{"formula": "Eu₂Pt₃Sn₅", "sg": "Cmc2₁", "xc": "r2SCAN", "calculated bandgap energy [eV]": 0.00}
{"formula": "MgSc₂Pd₃", "sg": "P4/mmm", "case": "+3.6% uniaxial strain along [110], other dimensions held", "xc": "HSE06", "calculated bandgap energy [eV]": 0.00}
{"formula": "silver aluminum sulfide", "sg": "P3m1", "xc": "HSE12", "calculated bandgap energy [eV]": 3.20, "measured": "AgAlS2 (I-42d): band gap = 3.13 eV (single crystal, room-temperature gap)"}
{"formula": "CdGaAlTe₄", "sg": "I-4", "xc": "HSE06", "calculated bandgap energy [eV]": 2.07}
{"formula": "Rb2OsO2F4", "sg": "C2/m", "xc": "HSE06", "calculated bandgap energy [eV]": 3.19}
{"formula": "Ba₂Sc₂O₅", "sg": "Pnma", "xc": "HSE06", "calculated bandgap energy [eV]": 4.16}
{"formula": "AgCu₂Ga₅", "sg": "Cm", "case": "on the lattice of AgCu2Al5", "xc": "PBEsol", "calculated bandgap energy [eV]": 0.00}
{"formula": "ZrAs2O6F2", "sg": "P-3m1", "case": "-1.2% uniaxial strain along [0001]", "xc": "HSE06+D3", "calculated bandgap energy [eV]": 5.86}